DFT results

| formula | symmetry | case | method | remark | result | experimental value |
|---|---|---|---|---|---|---|
| As3Fe2P5Si8 | P1, triclinic | P1 ordering, 42% unlike pairs | r2SCAN | - | computed energy band gap 1.27 eV | - |
| B4Mn3 | Immm, orthorhombic | - | r²SCAN+SOC | - | anisotropy constant K 0.27 MJ/m³; magnetocrystalline energy 0.031 meV per magnetic atom; μ₀H_K 0.46 T; κ (magnetic hardness) 0.40; theoretical (BH)_max 359 kJ/m³; μ₀M_spin 1.44 T | - |
| O6Ti2Zr | Cm, monoclinic | under an applied pressure of 2.5 GPa | r2SCAN | - | lattice parameter a 9.781 Å; cell parameter along the b axis 3.637 Å; c 6.596 Å; ρ 4.578 g/cc; mean nearest-neighbour (NN) spacing 1.878 Å; minimum first-shell distance around Zr 2.045 Å | O6Ti2Zr (srilankite, Pbcn) at ambient pressure: density 4.77 g/cm³ |
| Cu | - | - | MACE-MPA-0 (machine-learned potential) | - | bulk modulus B 131 GPa | bulk modulus 140 GPa (293 K, soft) |
| Ni3Pt13 | Amm2, orthorhombic | neutral platinum monovacancy (V_Pt) (site 6 of 7), 32-atom supercell, Ni-rich conditions | LDA | doubtful: it includes the strain energy of another functional's geometry | ΔEf 1.93 eV | - |
| MoO6WZn2 | P2_1/c, monoclinic | - | r²SCAN+U | - | energy above the hull (EAH) 83 meV atom⁻¹; ρ 7.77 g/cc | - |
| tetragonal Ta3B2(100)/monoclinic Nb6C5(11-1) | - | - | r²SCAN+rVV10 | - | interface separation energy 4.26 J m⁻²; shortest interatomic distance across the interface 2.07 Å; CPD -0.193 eV | - |
| cubic perovskite BaNpO3 | - | - | r²SCAN+U | - | shortest Np–O bond length 2.22 Å; shortest Ba–O bond length 3.14 Å | - |
| wurtzite AlSb | - | - | r²SCAN+SOC | - | SO split-off energy 0.67 eV; spin-orbit-induced spin splitting in the valence band 0.00 meV; SOC-induced conduction-band spin splitting 2 meV; spin-splitting coefficient αCB 0.28 eV Å | - |
| C8H12Br2Se | C2/c, monoclinic | - | r²SCAN+rVV10 | - | energy above the hull (EAH) 82 meV atom⁻¹; cohesive energy Ec 4.25 eV per atom; ρ 2.40 g/cc | - |
| Mg2Pd2Al | C2/c | - | r2SCAN | - | unscreened plasma frequency 4.64 eV; rms band velocity at the Fermi level 7.24 ×10⁵ m/s; ρ0 × λ 18.5 ×10⁻¹⁶ Ω m²; min. plasma freq. 3.54 eV; largest principal plasma frequency 6.10 eV; product of resistivity and electron mean free path along the most favourable axis 12.0 ×10⁻¹⁶ Ω m² | - |
| Cu2GeS2Te2Zn | C2, monoclinic | - | r²SCAN+SOC | The undoped crystal's own electrons and holes change the coefficient by 10 μV/K or more up to 10¹⁹ per cm³ at 600 K and up to 10²⁰ at 900 K, and the second set's often at heavier doping and lower temperature too. Those values, of which some even have their sign reversed, hang on the gap, and on giving electrons and holes the same relaxation time. r2SCAN usually makes a gap too narrow. HSE06 gives these bands a gap of 0.93 eV | thermopower S (undoped, T = 300 K) -376 μV/K; thermopower S (undoped, T = 600 K) -182 μV/K; thermopower S (undoped, T = 900 K) -114 μV/K | - |
| B5EuO10Zn | P2_1/c, monoclinic | - | r2SCAN | - | shortest B–O bond length 1.34 Å; shortest Zn–O bond length 2.03 Å; shortest Eu–O bond length 2.29 Å | - |
| Sr2PtZn | Amm2 | (010) surface, 8.9 Å film | PBEsol | - | E_vac − EF 2.96 eV | - |
| C16H6F10N2 | P-1, triclinic | - | r²SCAN+rVV10 | - | C11 18.8 GPa; C12 10.2 GPa; C13 9.9 GPa; C22 32.0 GPa; C23 13.6 GPa; C33 22.8 GPa | - |
| Cu4Ge4Yb3 | Immm, orthorhombic | - | r2SCAN | - | density of electronic states at εF 1.28 per eV per atom | - |
| In3IrPt2Y3 | P-62m, hexagonal | - | r2SCAN | - | volume 21.6 Å³/atom | - |
| ClLaO4S (010) surface | P2_1/c, monoclinic | top layer La, then O | r2SCAN | - | E − E_VBM of occupied surface states 0.13 eV; depth of empty surface states below the conduction band minimum 0.13 eV; half the trace of the surface stress tensor (tensile positive) -0.9 N/m | - |
| La2Lu3ZrGa4 | C222 | - | r2SCAN | - | bulk modulus B 65 GPa | - |
| BiGeO5Sb | Cm, monoclinic | - | r2SCAN | - | minimum first-shell distance around Ge 1.731 Å; longest Ge bond length in the first coordination shell 1.796 Å | - |
| Ca3Ga3Ge2TaO14 | P321 | - | a hybrid's calculation of manganese's light (HSE06 ΔSCF on r²SCAN+U's structure, scaled to measurement) | - | Mn²⁺ emission energy 2.126 eV | - |
| Ga5Zn | Cmmm, orthorhombic | - | HSE06 | doubtful: it includes the strain energy of another functional's geometry | enthalpy of formation 0.07 eV per atom | - |
| Co4Ge3Si3Zr6 | Amm2, orthorhombic | - | PBEsol | - | density of states within about 0.4 eV of the Fermi energy 0.793 states/eV per atom | - |
| Mo3NbV6 | P2_1/m, monoclinic | - | r2SCAN | - | mean Bader atomic volume of niobium 17.7 Å3; mean Bader atomic volume of vanadium 11.9 Å3; mean Bader atomic volume of molybdenum 18.4 Å3 | - |
| Ni3Sc3Zn8 | Immm, orthorhombic | - | r2SCAN | - | computed energy band gap 0.00 eV | - |
| Si2N2O | Cmc21 | vacancy of Si next to interstitial H | r2SCAN | v_Si–H_i(-3) may not be converged | (-2/-3) triple acceptor level above the valence band 2.86 eV | - |
| InIrRhZr | F-43m, cubic | - | r2SCAN | - | abs(m_spin) on Rh (SOC) 0.28 μB; abs(m_spin) on Ir (SOC) 0.15 μB; total spin moment M_spin with spin–orbit coupling (SOC) 0.44 μB per formula unit | - |
| Co4NNi4 | I4/mmm, tetragonal | +1.2% [001] uniaxial strain | MS1 | - | net spin moment 1.01 μB/atom | - |
| ScSe3Y | R3c, rhombohedral | - | r²SCAN+rVV10 | - | conduction-band density-of-states effective mass 5.0 m₀; Nc at 300 K 2.8e+20 cm⁻³; spacing of the two lowest CBs 0.00 eV; effective mass (holes) 0.58 m₀; hole density-of-states effective mass 0.57 m₀; effective valence band density of states (300 K) 1.1e+19 cm⁻³ | - |
| Fe2V4Zr3 | P-1, triclinic | - | r2SCAN | - | net spin moment 0.03 μB/atom | - |
| Ge3Na2P3 | C2/m, monoclinic | oxygen substitutional on phosphorus (O_P), Wyckoff position 4i (0.25, 0, 0.8), at the chemical potential limit that most favours the defect | r²SCAN with HSE06 band edges | - | ΔHf (EF = E_VBM + Eg/2) 2.49 eV | - |
| Fe5N | P2/m, monoclinic | - | r2SCAN | - | net spin moment 2.25 μB/atom | - |